DFT-HSE06 predicts that tetragonal Cs2PbBr2Cl4 (space group I4/mmm, No. 139) has a calculated minimum direct band gap of 1.76 eV.
DFT-HSE06 predicts that monoclinic PtIBr (space group P2_1/c, No. 14) has a calculated minimum direct band gap of 2.32 eV and a calculated SOC-corrected band gap of 2.19 eV.
DFT-HSE06 predicts that monoclinic TlAuCl4 (space group C2/c, No. 15) has a calculated minimum direct band gap of 1.92 eV.
DFT-HSE06 predicts that Ba3NbAs3Se (space group Pnma) has a calculated minimum direct band gap of 1.55 eV.
DFT-r2SCAN predicts that AgIO3 (space group Pnma) has a calculated minimum direct band gap of 2.41 eV. Measurements on AgIO3 (Pca21) find a band gap of 3.4 eV (approximate value).
DFT-HSE06 gives monoclinic TlAsTe2 (space group P2/c, No. 13) a calculated minimum direct band gap of 1.02 eV.
DFT-HSE06 predicts that trigonal Lu2O2S (space group P-3m1, No. 164) has a calculated minimum direct band gap of 4.20 eV and a D_calc of 8.87 g/cm3. Measurements on Lu2O2S (P-3m1) find a band gap of 4.48 eV (powder, diffuse reflectance) and a density of 8.9 g/cm³.
DFT-HSE06 gives monoclinic K2Zn(CO3)2 (space group C2/m, No. 12) a calculated minimum direct band gap of 5.19 eV.
DFT-HSE06 gives Zn2AuGaTe4 (space group I-42m) a calculated minimum direct band gap of 1.33 eV.
DFT-HSE06 predicts that cubic Rb2LiLuF6 (space group Fm-3m, No. 225) has a calculated minimum direct band gap of 9.20 eV.
DFT-HSE06 gives monoclinic MgSiO2(OH)2 (space group P2_1/c, No. 14) a calculated minimum direct band gap of 7.27 eV.
DFT-r2SCAN gives orthorhombic Na2MnTe2 (space group Ibam, No. 72) a calculated minimum direct band gap of 2.47 eV.
DFT-HSE06 predicts that tetragonal CsBa2Nb3O10 (space group P4/mmm, No. 123) has a calculated minimum direct band gap of 3.20 eV.
DFT-HSE06 gives rhombohedral RbScS2 (space group R-3m, No. 166) a calculated minimum direct band gap of 3.69 eV.
DFT-HSE06 predicts that rhombohedral LiGeS (space group R-3m, No. 166) has a calculated minimum direct band gap of 0.61 eV and a D_calc of 3.06 g/cm3.
DFT-HSE06 gives tetragonal Ag4VO4Cl (space group I-4, No. 82) a calculated minimum direct band gap of 2.74 eV.